First-principles data

With hybrid DFT (HSE06), we obtain for Ag1 Ga1 Hg2 S4 (I$\bar{4}$2m) a calculated E$_g$ of 1.19 eV.
Calculations on Ba1 Ca1 Cr1 F7 (P2/c) with r2SCAN+U yield a Cr rms displacement from equilibrium along a, ⟨u_a²⟩^(1/2), at 298 K of 0.081 Å, an rms displacement of Cr along the b axis at 298 K of 0.083 Å, a root-mean-square displacement of chromium along the c axis at 298 K of 0.077 Å, a F rms displacement from equilibrium along a, ⟨u_a²⟩^(1/2), at 298 K of 0.117 Å, an rms displacement of F along the b axis at 298 K of 0.119 Å and a root-mean-square displacement of fluorine along the c axis at 298 K of 0.116 Å.
Calculations on Al1 Lu1 O6 W1 (P312) with mBEEF yield a hole eff. mass (directional harmonic avg.) of 1.797 m_e.
With DFT (r2SCAN), we obtain for Cs3 F1 H2 (Immm) (ε$_{biax}$ = +1.5% in the (001) plane, all other strains zero) an average nearest-neighbor distance ⟨d$_{NN}$⟩ of 3.095 Å, a shortest Cs–X distance (X in the first shell) of 3.043 Å and a longest Cs bond length in the first coordination shell of 3.226 Å.
With r2SCAN+SOC, we obtain for p-type transport in As4 Be1 Si2 Zn1 (I$\bar{4}$) a largest ratio of power factor to scattering time at 300 K with a thermopower of at least 100 μV/K in magnitude of 8.9 ×10¹⁰ W/(m K² s) and a largest ratio of power factor to scattering time at 600 K with a thermopower of at least 100 μV/K in magnitude of 36 ×10¹⁰ W/(m K² s).
Calculations on ordered PtI$_{1.25}$Br$_{0.75}$ (P1) with r2SCAN+SOC yield an effective mass of electrons of 0.87 m_e.
Calculations on CdI2-type titanium dichloride with r2SCAN+SOC yield a Ti orbital moment for magnetization along the a axis of -0.026 μ_B.
Calculations on chalcopyrite CdSiAs2 (I-42d) with hybrid DFT (HSE06) yield an atomic volume of 24.0 Å³ per atom.
With r2SCAN+rVV10, we obtain for Np1 Sb2 Se6 Tl3 (C2/m) a Sb 5s orbital occupancy per atom of 1.9, a centroid of the occupied Sb 5s PDOS (E$_{VBM}$ = 0) of -8.57 eV, a Sb 5p orbital occupancy per atom of 2.4, a Se 4p orbital occupancy per atom of 4.5 and a centroid of the occupied Se 4p PDOS (E$_{VBM}$ = 0) of -2.88 eV.
Calculations on In2 Se1 Te2 (I4$_1$md) with r2SCAN+rVV10 (remark: without LO-TO splitting) yield a top zone-centre optical mode of 225 cm⁻¹.
Calculations on La-site Zr in Ga1 La1 O1 S2 (Pbcm) with hybrid DFT (HSE06) yield a charge-state transition level (+1/0) referenced to the VBM of 1.87 eV, a charge-state transition level (+1/0) under the CBM of 1.17 eV, a charge-state transition level (0/-1) referenced to the VBM of 2.51 eV and a charge-state transition level (0/-1) under the CBM of 0.53 eV.
Calculations on InGaP$_2$ (100) [zincblende (110)] on BaHfN$_2$ (001) with r2SCAN+rVV10 with HSE06 band edges yield a valence-band offset (film minus the substrate) of -0.817 eV and a conduction-band offset (film minus the substrate) of -1.18 eV.
Calculations on a tantalum carbide (100)/AuSn (10$\bar{1}$1) stack with r2SCAN+rVV10 yield a minimum interfacial distance of 2.17 Å.
Calculations on PdAgZn3 (P21/m) with DFT (r2SCAN) yield a wavelength of the dip in reflectivity of 410 nm and a reflectivity at the dip wavelength of 42 %.
Calculations on Y6Mg5Al (Cmmm) with DFT (r2SCAN) yield an imaginary part of the interband dielectric function at 0.5 eV of 34, an imaginary part of the interband dielectric function at 0.75 eV of 20, an imaginary part of the interband dielectric function at 1 eV of 17, an imaginary part of the interband dielectric function at 1.25 eV of 19, an imaginary part of the interband dielectric function at 1.5 eV of 23 and an imaginary part of the interband dielectric function at 2 eV of 19.
Calculations on Fe1 Ni5 V4 (P4/mmm) with DFT (r2SCAN) yield a total magnetic moment per atom of 0.00 μ_B/atom.
With DFT (r2SCAN), we obtain for B1 Rh3 Sn1 (R$\bar{3}$m) a density of states at the Fermi level of 0.59 per eV per atom.
With HSEsol, we obtain for ordered InP$_{0.8}$As$_{0.2}$ (Imm2) a calculated direct gap E$_g$,dir of 1.036 eV.
With RPBE, we obtain for the (10$\bar{1}$2) surface of delta-AuSn a vacuum work function of 4.37 eV.
As measured, CdCl2 (R-3m) has a volume of 24.94 Å³/atom (diffraction). Calculations on cadmium(II) chloride (CdCl$_2$) (R$\bar{3}$m) with rev-vdW-DF2 yield an atomic volume of 24.9 Å³ per atom.
Calculations on Cu-site Cd in Al3 Cu1 Ni1 Pt1 (P3m1) (sublattice concentration 1/6) with HISS yield an electronic DOS in a window of about ±0.4 eV centered on the Fermi energy of 0.201 states/eV per atom.
With r2SCAN+rVV10, we obtain for K2CdBr4 (P21) a K 3p orbital occupancy per atom of 6.0, a centroid of the occupied K 3p PDOS (E$_{VBM}$ = 0) of -11.86 eV, a Cd 4d orbital occupancy per atom of 10, a centroid of the occupied Cd 4d PDOS (E$_{VBM}$ = 0) of -6.94 eV, a Br 4p orbital occupancy per atom of 5.7 and a centroid of the occupied Br 4p PDOS (E$_{VBM}$ = 0) of -0.99 eV.
With r2SCAN+rVV10, we obtain for a tantalum disulfide (0001)/cadmium chloride (0001) stack (remark: this method failed a lab check: work of separation) an ideal work of separation of 0.22 J m⁻².
With DFT (LDA), we obtain for Li8 O8 Pb1 Sn1 (Amm2) (with the lattice vectors of Li$_8$SnGeO$_8$) an effective mass of electrons of 0.56 m_e.